Computed values

formula  space group  case  theory  remark  result  lab value
BaPb2As2 (barium lead arsenide)  R-3m  (0001) surface plane  r2SCAN+rVV10  -  surface ionization potential 3.67 eV  -
CrCsS2O8  P-3  -  PBEsol  -  softest optical mode frequency at q = 0 (negative if unstable) 63.44 1/cm  -
CaSr2Li4Si2N6  C2/m  -  an estimate of Ce³⁺'s light (PBEsol ΔSCF and a learned potential's force constants, scaled to measurement)  -  estimated Eem (Ce³⁺, 5d→4f) 2.22 eV  -
Ba2CrTaO6 (barium chromium tantalum oxide)  Fm-3m  -  r2SCAN+U  -  average phonon frequency of the Ba atoms 122 1/cm; average phonon frequency of the Cr atoms 294 1/cm; average phonon frequency of the Ta atoms 185 1/cm; average phonon frequency of the O atoms 416 1/cm  -
Be3(AsO4)2·2H2O  C2/c  -  r2SCAN  -  shear modulus G 33.5 GPa; modulus of elasticity in tension 81.1 GPa; Poisson ratio (ν) 0.21; mass density 3.02 g/cm3; B 40.8 GPa; universal anisotropy factor AU 1.7  -
wurtzite GaN  P63mc  +3% biaxial strain in the (11-20) plane, other dimensions held  HSE06  -  calculated smallest valence-to-conduction band gap at the same k-point 2.615 eV  unstrained GaN (wurtzite, P63mc): band gap 3.5 eV
calcite-type gallium borate  R-3c  (10-11) surface plane, terminated by half a layer of Ga over O  r2SCAN  -  surface energy σ 1.39 J/m2  -
intermetallic Ca2Pd5Au2In  P4/mbm  -  r2SCAN  -  mean atoms-in-molecules (AIM) basin volume for Ca 13.0 Å^3; mean atoms-in-molecules (AIM) basin volume for Pd 20.6 Å^3; mean atoms-in-molecules (AIM) basin volume for Au 20.8 Å^3; mean atoms-in-molecules (AIM) basin volume for In 19.1 Å^3  -
CoIr3  I4/mmm  -  r2SCAN  -  avg. Bader charge (Co) 0.60 e; avg. Bader charge (Ir) -0.20 e  -
Ta3W  R-3m  neutral W vacancy, 32-atom cell  r2SCAN  -  average outward relaxation of the first-neighbor shell around the defect -0.104 Å; maximum change in position of a host atom 0.137 Å  -
amorphous Hf58La30Si12 oxynitride with 42% N  -  -  r2SCAN  a learned potential made the glass  total dielectric constant (electronic + ionic) 22.073  -
Cs2Hg2PdCl8 (cesium mercury palladium chloride)  C2/m  -  r2SCAN+rVV10  -  electron DOS mass mde 7.4 m_e; CB effective density of states at 300 K 5.1e+20 cm^-3; energy difference between the first and second conduction bands 0.69 eV; effective mass of holes 11 m_e; effective hole mass for density of states calculations 11 m_e; valence-band effective DOS at 300 K 9e+20 cm^-3  -
ZrTaN3 (zirconium tantalum nitride)  Pnma  (100) surface plane, slab thickness = 5.7 Å  LDA  doubtful: it includes the strain energy of another functional's geometry  surface energy σ 1.58 J/m2  -
Ti2Si3C5  P3m1  in the W2Si3C5 lattice  PBEsol  -  softest optical mode frequency at q = 0 (negative if unstable) 38.51 1/cm  -
perfluoropentacene (C22F14)  P21/c  -3% (010) biaxial strain, out-of-plane dimension fixed  HSE12  -  calculated smallest valence-to-conduction band gap at the same k-point 1.243 eV; reciprocal of the direction-averaged inverse hole effective mass 2.283 m_e  C22F14 (P21/c): band gap 2.5 eV (film, 10 nm)
monoclinic gallium oxide  -  Sn–C defect pair (Sn_Ga–C_O)  r2SCAN  -  (−/+) thermodynamic transition level above the valence band edge 2.27 eV  -